Calculated properties

According to r2SCAN, SrPdAs (P63/mmc) has a ρa(300 K) of 21 μΩ-cm and a c-axis resistivity at room temperature of 520 μΩ-cm.
According to r2SCAN, La2Ni2GeAs (P-6m2) has a ρa(300 K) of 31 μΩ-cm and a c-axis resistivity at room temperature of 630 μΩ-cm.
At the PBEsol+SOC level, Hf2S (P-3m1) shows a ρa(300 K) of 36 μΩ-cm and a c-axis resistivity at room temperature of 15 μΩ-cm.
At the r2SCAN level, Hf₂RhAu₃ (P4mm) shows a ρa(300 K) of 35 μΩ-cm and a c-axis resistivity at room temperature of 130 μΩ-cm.
At the PBEsol level, Mn₃Co₃Si₂ (R3m) shows a ρa(300 K) of 140 μΩ-cm and a c-axis resistivity at room temperature of 200 μΩ-cm.
At the PBEsol level, Ca3Ni3Si2 (Pnma) shows a ρa(300 K) of 68 μΩ-cm, an electrical resistivity along the b axis at room temperature of 25 μΩ-cm and a c-axis resistivity at room temperature of 160 μΩ-cm.
At the r2SCAN level, YNiGe₂ (Cmcm) shows a ρa(300 K) of 22 μΩ-cm, an electrical resistivity along the b axis at room temperature of 42 μΩ-cm and a c-axis resistivity at room temperature of 22 μΩ-cm.
At the r2SCAN level, C40 TiSi2 (P6222) shows a ρa(300 K) of 12 μΩ-cm and a c-axis resistivity at room temperature of 18 μΩ-cm. In experiments on TiSi2 (Fddd), the resistivity is 16.1 μΩ cm and the resistivity is 15 μΩ cm (bulk).
According to r2SCAN, Sr2CuGe3 (Fmmm) has a ρa(300 K) of 45 μΩ-cm, an electrical resistivity along the b axis at room temperature of 100 μΩ-cm and a c-axis resistivity at room temperature of 45 μΩ-cm.
According to r2SCAN, BaRh₃Ga₂ (P6/mmm) has a ρa(300 K) of 32 μΩ-cm and a c-axis resistivity at room temperature of 5.9 μΩ-cm.
At the r2SCAN level, Hf₄AlAs (I422) shows a ρa(300 K) of 39 μΩ-cm and a c-axis resistivity at room temperature of 24 μΩ-cm.
At the PBEsol+SOC level, LaPtAuGa₂ (P4/nmm) shows a ρa(300 K) of 39 μΩ-cm and a c-axis resistivity at room temperature of 180 μΩ-cm.
According to r2SCAN, SrCoB (P4/nmm) has a ρa(300 K) of 15 μΩ-cm and a c-axis resistivity at room temperature of 36 μΩ-cm.
At the r2SCAN level, YHf₂N₃ (P-3m1) shows a ρa(300 K) of 15 μΩ-cm and a c-axis resistivity at room temperature of 15 μΩ-cm.
According to PBEsol+SOC, Pt3Te2 (R32) has a ρa(300 K) of 22 μΩ-cm and a c-axis resistivity at room temperature of 24 μΩ-cm.
According to r2SCAN, YRu₃B₂ (P6/mmm) has a ρa(300 K) of 50 μΩ-cm and a c-axis resistivity at room temperature of 24 μΩ-cm.
According to r2SCAN, TiAl3-type TaPd₃ has a ρa(300 K) of 8.9 μΩ-cm and a c-axis resistivity at room temperature of 12 μΩ-cm.
According to r2SCAN, PdRhO2 (R-3m) has a ρa(300 K) of 9.0 μΩ-cm and a c-axis resistivity at room temperature of 2300 μΩ-cm. Measurements on it find a resistivity of 10 μΩ cm (in the basal plane, 300 K, ion-beam-patterned bar).
At the r2SCAN level, ErNiGa (Pnma) shows a ρa(300 K) of 40 μΩ-cm, an electrical resistivity along the b axis at room temperature of 34 μΩ-cm and a c-axis resistivity at room temperature of 69 μΩ-cm.